Cobalt
Atomic electron affinity: 64 kJ/mol

Nickel
Atomic electron affinity: 112 kJ/mol